First-principles data

| Formula | Symmetry | System | Theory | Cell volume per atom [Å^3/atom] | observed |
|---|---|---|---|---|---|
| uranium neptunium sulfide UNp5S6 | No. 12 | - | r2SCAN meta-GGA | 22.4 | - |
| Ca4SiP4 | No. 218 | - | r2SCAN meta-GGA | 23.2 | - |
| Ba2Mo2NO5 | No. 123 | - | DFT (PBEsol) | 12.9 | - |
| YGa | Cmcm | - | DFT (PBEsol) | 23.2 | volume = 23.79 Å³/atom (diffraction) |
| Ga2SiS | No. 122 | - | r2SCAN meta-GGA | 21.5 | - |
| lithium aluminum iridium oxide Li2AlIrO4 | No. 10 | - | MACE-MPA-0 (machine-learned potential) | 9.1 | - |
| Pt4Cu3Sb | I4/mmm | - | r2SCAN meta-GGA | 14.5 | - |
| Th2SiO6 | No. 15 | - | r2SCAN meta-GGA | 12.8 | - |
| LaScAg2Cd2P4 | No. 156 | m/n superlattice, m = 1, n = 1 | DFT (PBEsol) | 20.1 | - |
| zinc telluride | - | (111) biaxial strain, ε = +1.5% | DFT (PBEsol) | 28.5 | unstrained ZnTe (F-43m): volume = 28.22 Å³/atom (diffraction) |
| KYGeS3 | No. 11 | - | r2SCAN+rVV10 | 24.7 | - |
| L12 Pt3Sn | Pm-3m | - | DFT (PBEsol) | 16.1 | volume = 16.00 Å³/atom (diffraction) |